| crystal | symmetry | theory | result | observed |
|---|---|---|---|---|
| marokite (Mn2CaO4) | - | r2SCAN+U | volume 11 Å³ per atom | volume = 10.89 Å³/atom (293 K, diffraction) |
| boron thiophosphate | I222 | r2SCAN meta-GGA | density-of-states mass of the electrons 1.81 mₑ; electron mass in the lightest direction 1.16 mₑ; electron mass in the heaviest direction 1.21 mₑ; electrons' distance to the next band at their edge 1.04 eV; density-of-states mass of the holes 4.08 mₑ; hole mass in the lightest direction 0.89 mₑ | - |
| Cd2CSe2Br4 | P2/m | an independent-particle absorption spectrum (r2SCAN+rVV10, shifted to HSE06's gap) | birefringence at 589 nm 0.728; refractive index at 589 nm 2.19; computed height of the onset of absorption above the band gap 1.02 eV | - |
| Fe2OBr4 | C2/m | r2SCAN+U+rVV10 | formation energy -0.8 eV per atom | - |